Simulation summary

## C16 Zr₂Rh
the RPA on formation and cohesion (on PBEsol's orbitals) results
remark: from hcp Zr
formation energy by the RPA: -0.55 eV per atom

## KAgO₂ [Cmcm, No. 63]
the RPA on formation and cohesion (on PBEsol's orbitals) results
formation energy by the RPA: -0.73 eV per atom
cohesive energy by the RPA: 2.81 eV per atom

## ordered PtSn₀.₅Si₀.₅ [P2₁/c, No. 14]
the RPA on formation and cohesion (on PBEsol's orbitals) results
remark: from white Sn
formation energy by the RPA: -0.61 eV per atom

## breithauptite (nickel antimonide) [P6₃/mmc, No. 194]
the RPA on formation and cohesion (on PBE's orbitals) results
formation energy by the RPA: -0.29 eV per atom
cohesive energy by the RPA: 3.63 eV per atom
measured: formation enthalpy = -20 kcal/mol (298 K)

## NaAlSe2 [I-42d]
the RPA on formation and cohesion (on PBEsol's orbitals) results
formation energy by the RPA: -1.25 eV per atom
cohesive energy by the RPA: 3.45 eV per atom

## SbAs₃ [R3, No. 146]
the RPA on formation and cohesion (on PBEsol's orbitals) results
formation energy by the RPA: 0.05 eV per atom

## β-sodium metaaluminate
the RPA on formation and cohesion (on PBEsol's orbitals) results
formation energy by the RPA: -2.84 eV per atom
cohesive energy by the RPA: 5.10 eV per atom
measured: formation enthalpy = -1135.1 kJ/mol (298 K)

## 2H-MoTe2 [P63/mmc]
the RPA on formation and cohesion (on PBEsol's orbitals) results
formation energy by the RPA: -0.35 eV per atom
cohesive energy by the RPA: 3.92 eV per atom
measured: cohesive energy = 4.05 eV per atom (heats of formation); MoTe2 (P21/m): formation enthalpy = -84 kJ/mol (powder, 298.15 K, quoted from O'Hare and Hope)

## strontium triarsenide [C2/m, No. 12]
the RPA on formation and cohesion (on PBEsol's orbitals) results
formation energy by the RPA: -0.69 eV per atom

## LiBaBi [P6₃/mmc, No. 194]
the RPA on formation and cohesion (on PBEsol's orbitals) results
formation energy by the RPA: -1.00 eV per atom
cohesive energy by the RPA: 2.92 eV per atom

## aluminum nitride
the RPA on formation and cohesion (on PBE's orbitals) results
formation energy by the RPA: -1.56 eV per atom
cohesive energy by the RPA: 5.61 eV per atom
measured: formation enthalpy = -80 kcal/mol (291 K), cohesive energy = 1113 kJ/mol (heats of formation)

## SrPd [Cmcm, No. 63]
the RPA on formation and cohesion (on PBEsol's orbitals) results
formation energy by the RPA: -0.59 eV per atom
cohesive energy by the RPA: 3.11 eV per atom

## ZrCu₄Ag [F4̄3m, No. 216]
the RPA on formation and cohesion (on PBEsol's orbitals) results
remark: from hcp Zr
formation energy by the RPA: -0.17 eV per atom

## Ti₂SnB [R3̄m, No. 166]
the RPA on formation and cohesion (on PBEsol's orbitals) results
remark: from hcp Ti and white Sn
formation energy by the RPA: -0.59 eV per atom

## CsSe₃Cl [P2, No. 3]
the RPA on formation and cohesion (on PBEsol's orbitals) results
formation energy by the RPA: -0.84 eV per atom
cohesive energy by the RPA: 2.56 eV per atom